Simulation summary

Within DFT-r2SCAN, ilmenite silver antimonate is found to have a volume of 13.8 Å³/atom. Experimentally, AgSbO3 (Fd-3m) has a volume of 13.44 Å³/atom (298 K, diffraction).
HfP2O6F2 (space group P-3m1) was studied in r2SCAN+D4, where its density equals 4.14 g/cm³ and its energy above competing phases equals -32 meV/atom.
CaO$_3$Zn$_2$ (space group I4/mmm) was studied in DFT-r2SCAN, where its mean electron mass equals 0.23 m_e.
Within DFT-PBEsol, Li6Co7Al16 (space group Fm-3m) (wavelength: 633, thickness: 10) is found to have a least plasma energy over polarisations of 2.77 eV, a ratio of the second-greatest to the greatest of the three principal plasma energies of 1, a reflectance at 633 nm of 36 %, a plasmonic quality −ε1/ε2 at 633 nm of 0.00, a lightness L* of 69 and a redness a* of -2.
Within DFT-r2SCAN, Cs2Nb2OSe5 (space group P21) is found to have an electronic permittivity by r2SCAN of 5.55.
BeCl$_2$ (beryllium chloride) (space group P3$_1$21) was studied in DFT-PBEsol, where its bulk modulus equals 22 GPa.
Within r2SCAN+rVV10, AcOCl (actinium oxychloride) (space group P4/nmm) is found to have a density of 7.26 g/cm³, an energy above competing phases of -244 meV/atom and a cohesive energy of 6.26 eV/atom. Measurements on it find a density of 7.23 g/cm³ (PbFCl type, X-ray density from lattice constants, X-ray diffraction).
Within DFT-PBE, TiO$_2$ (titanium dioxide) (space group Pca2$_1$) (in the ZrO$_2$ lattice) is found to have a lowest optical phonon at the zone centre (negative if imaginary) of -38.69 cm⁻¹, a mean electronic relative permittivity of 6.491 and a long-wavelength refractive index (mean over directions) of 2.548. When unstrained TiO2 (phase not stated) is measured, the refractive index is 2.71 (average index). When unstrained TiO2 (rutile, P42/mnm) is measured, the electronic permittivity is 7.37 (weighted mean over directions).
NbAs (space group I41md) (at 10 GPa) was studied in DFT-PBEsol, where its change in volume equals -4.943 %.
β-manganese dioxide (space group P4$_2$/mnm) was studied in r2SCAN+U, where its computed least direct gap equals 0.72 eV. In experiments on it, the band gap is 0.26 eV (powder).
Within optB88-vdW, CuI (copper(I) iodide) (space group P4/nmm) (uniaxial strain ∥ [110]: +1%) is found to have an energy relative to the unstrained cell of -0.064 meV/atom and a uniaxial stress, positive in tension of -0.076 GPa.
Within r2SCAN+rVV10, C$_2$PtRb$_2$ (space group P$\bar{3}$m1) is found to have a Debye mean of the sound speeds of 1.56 km/s, a highest sound speed in any direction of 8.04 km/s, a lowest sound speed in any direction of 0.91 km/s, an acoustic impedance of a polycrystal of 18.4 MRayl and a least lattice thermal conductivity at 300 K by Cahill's model of 0.46 W/(m K).
IrLiSi (space group P4/nmm) was studied in DFT-PBE, where its density equals 7.66 g/cm³, its energy above competing phases equals -9 meV/atom, its cohesive energy equals 5.10 eV/atom and its states at Fermi level equals 0.21 per eV per atom.
HLaSe (space group P$\bar{6}$m2) (carriers: holes) was studied in a thermal average over PBEsol's bands (fitted to HSE06's, with spin-orbit coupling), where its holes' conductivity mass on HSE06's bands equals 0.406 mₑ.
Within r2SCAN+D4, S$_4$Ti$_3$V (space group P$\bar{3}$m1) is found to have an energy of formation of -1.53 eV/atom.
Within r2SCAN+rVV10, K2NaAlBi2 (space group Ibam, #72) is found to have a volume of 33.6 Å³/atom.